{"formula": "CdMgS₂", "sg": "P4̄m2", "case": "biaxial ε_∥ = +2%, (001) plane", "xc": "DFT (PBEsol)", "minimum optical phonon frequency ω_min at the Γ point (imaginary modes negative) [cm^-1]": 85.67, "average κ_L at 300 K [W/mK]": 11.47, "lattice thermal conductivity perpendicular to the c axis at 300 K [W/mK]": 12.60, "κ_L,c(300 K) [W/mK]": 9.193, "mean κ_lat of the monoisotopic crystal at T = 300 K [W/mK]": 11.82}
{"formula": "B2 FeRh", "xc": "r2SCAN meta-GGA", "modulus of rigidity [GPa]": 86, "Young modulus [GPa]": 229, "experiment": "Young's modulus = 170 GPa (measured Young's modulus)"}
{"formula": "HoO(OH)", "sg": "P21/m", "xc": "r²SCAN+rVV10", "remark": "4f moments left out", "net magnetic moment μ [μB per atom]": 0.00}
{"formula": "Ag₃CaGe₂", "sg": "Imma", "xc": "r2SCAN meta-GGA", "density ρ [g cm⁻³]": 6.89, "E_compound − E_competing phases [meV/atom]": 197, "atomization energy per atom [eV per atom]": 3.16, "Fermi-level density of states [per eV per atom]": 0.35}
{"formula": "Mg3MoO6", "sg": "R3", "xc": "r²SCAN+U", "ΔE_f [eV per atom]": -2.62}
{"formula": "CHf₂N₂Nb", "sg": "P3m1", "xc": "DFT (PBEsol)", "calculated energy band gap [eV]": 0.00}
{"formula": "CuPt-ordered AlAs₂Ga", "sg": "R3m", "case": "neutral arsenic monovacancy (next to 3 Al and 1 Ga), 64-atom supercell", "xc": "PBE+D4", "calculated largest energy gap near the Fermi level [eV]": 0.674, "calculated energy gap between occupied and unoccupied states [eV]": 0.000}
{"formula": "Sc2InN3", "sg": "I4/mmm", "case": "+1.2% uniaxial strain along [001]", "xc": "PBEsol on HSE06 bands with spin–orbit coupling", "electron mobility (directional average, 300 K) [cm²/(V s)]": 298.2, "electron mobility parallel to the applied stress at 300 K [cm²/(V s)]": 0.207, "average electron mobility perpendicular to the stress at 300 K [cm²/(V s)]": 447.2, "300 K mobility of holes in the loading direction [cm²/(V s)]": 0.912}